First-principles data

compound; symmetry; system; experiment; functional; atomic volume [Å3/atom]
BaAlGeH; P3m1; under uniaxial strain of +1.6% in the [0001] direction; unstrained BaAlGeH (P3m1): volume = 21.32 Å³/atom (300 K, diffraction); GGA-PBEsol; 20.9
LiMoSbO₆; Pbcn; -; -; r²SCAN; 11.2
potassium perrhenate; I4₁/a; -; volume = 16.92 Å³/atom (diffraction); r2SCAN+rVV10; 16.3
CaRu₂Al₂B; P4/mmm; -; -; r²SCAN; 16.2